{"formula": "MgZrTi", "sg": "Cmcm, no. 63", "xc": "r²SCAN", "V/N [A^3/atom]": 21.2}
{"formula": "Sc3Cu3Zn8", "sg": "Immm, no. 71", "xc": "r²SCAN", "V/N [A^3/atom]": 15.4}
{"formula": "P4S9", "sg": "P21/c, no. 14", "observed": "volume 25.03 Å³/atom (diffraction)", "xc": "r2SCAN+rVV10", "V/N [A^3/atom]": 24.9}
{"formula": "Er2AsO2", "sg": "I4/mmm, no. 139", "xc": "PBEsol", "V/N [A^3/atom]": 17.2}